[HISS] CuV2O6 (P-1), +2% uniaxial strain along [001], other dimensions held: maximum spin magnetic moment on a single atom = 0.804 Bohr magnetons [expt.: CuV2O6 (P-1): ordered moment 0.72 μB (for Cu, assuming one of two possible magnetic structures, extrapolated to 0 K, by neutron diffraction, on a powder)]
[r2SCAN meta-GGA] Na2ZnFeF6 (Amm2), 2 + 2 superlattice: maximum spin magnetic moment on a single atom = 3.606 Bohr magnetons